First-principles data

Within r²SCAN+rVV10, orthorhombic NaInSe2 in #43 is found to have a ΔEf of -0.98 eV atom⁻¹. cubic TbTaRu2 in #225 (temperature: 300, doping: 20) was studied in a constant relaxation time in r²SCAN with spin-orbit coupling, where its thermopower at room temperature for electron doping of 10²⁰ cm⁻³ within the constant scattering time approximation equals -6 μV/K and its thermopower at room temperature for hole doping of 10²⁰ cm⁻³ within the constant scattering time approximation equals -2 μV/K. rhombohedral ZrSiC2 in #160 was studied in SevenNet-l3i5 (machine-learned potential) (remark: doubtful: the cell is unstable against strain in DFT), where its GH equals 50.93 GPa, its E_VRH equals 137.3 GPa, its elastic stiffness constant C11 equals 259.9 GPa, its elastic stiffness constant C12 equals 109.2 GPa, its elastic stiffness constant C13 equals 87.53 GPa and its elastic stiffness constant C33 equals 268.8 GPa. Within r2SCAN, tetragonal TiTaN2 in #141 is found to have a ΔEf of -1.50 eV atom⁻¹. Within r2SCAN, MnSiN2 in Pna21 is found to have a theoretical density of 4.31 g/cc and a cohesive energy of the solid of 5.41 eV atom⁻¹. In experiments on it, the density is 4.22 g/cm³ (β-NaFeO2 type, directly measured, not X-ray). monoclinic AgWO3(OH)·H2O in #4 was studied in r²SCAN+rVV10, where its theoretical density equals 6.05 g/cc and its ΔE vs. competing phases equals 24 meV per atom. Within r²SCAN+rVV10, Tl3PS4 in P-1 (no spin) is found to have a volume per atom of 25.8 A^3/atom. Experimentally, Tl3PS4 (Pnma) has a volume of 26.53 Å³/atom (diffraction). tetragonal Pt5ZnSi in #123 was studied in r2SCAN, where its theoretical density equals 16.73 g/cc, its cohesive energy of the solid equals 5.46 eV atom⁻¹ and its total DOS at the Fermi energy equals 0.60 per eV per atom.